Calculations on oxygen difluoride in Aea2, #41 with the Bethe-Salpeter equation for an X-ray absorption spectrum (on r2SCAN's bands) yield a X-ray absorption cross section at the first maximum of the oxygen K edge from the Bethe–Salpeter equation of 10.42 Mb.
With r2SCAN, we obtain for YMg6Cu6 in Immm an optical absorption per unit volume of a small spherical particle in water between 400 and 700 nm of 25 μm²/μm³ and an optical absorption per unit volume of a small spherical particle in water between 700 and 1350 nm of 2.3 μm²/μm³.
With r2SCAN, we obtain for CmZr2F12 in C2/m a number of electrons in occupied 2p states per F atom of 5.5 and a centroid of the occupied F 2p PDOS (EF = 0) of -1.94 eV.
Calculations on In3CrS6 in R3, #146 with r2SCAN yield a band gap pressure coefficient of 22.5 meV/GPa, a calculated volumetric deformation potential of the energy gap of -1.94 eV, a calculated derivative of the smallest direct gap with respect to ln V of -1.78 eV, a slope of ln(magnetic moment) vs. ln(volume) of 0.42 and a K of 86.3 GPa.
With r2SCAN shifted to the HSE06 gap, we obtain for Ba4AgTa3O12 in Im-3m, #229 an α at 589 nm (direct transitions only) of 0.00 per μm and a η_max of an ideal 0.5 μm thick solar cell (direct transitions only) of 4.6 %.
With r2SCAN, we obtain for ScRu6Al5 in Immm a N_3d(EF) of Sc in states/(eV·Sc atom) of 0.24, a N_4d(EF) of Ru in states/(eV·Ru atom) of 1.46 and a N_3p(EF) of Al in states/(eV·Al atom) of 0.19.
With r2SCAN+rVV10, we obtain for AgPH2Se2 in C2/m, #12 a silver electric field gradient (Vzz) of 5.90 ×10²¹ V/m², an EFG asymmetry parameter η at the Ag site of 0.21, a phosphorus electric field gradient (Vzz) of 2.52 ×10²¹ V/m², an EFG asymmetry parameter η at the P site of 0.66, a hydrogen electric field gradient (Vzz) of 1.61 ×10²¹ V/m² and an EFG asymmetry parameter η at the H site of 0.02.
Calculations on silica in Imma, #74 with r2SCAN (remark: has imaginary modes; without LO-TO splitting) yield a highest phonon wavenumber at q = 0 (without LO–TO splitting) of 1278 cm⁻¹. When SiO2 (P42/mnm) is measured, the highest zone-centre phonon is 966.2 cm⁻¹ (Raman).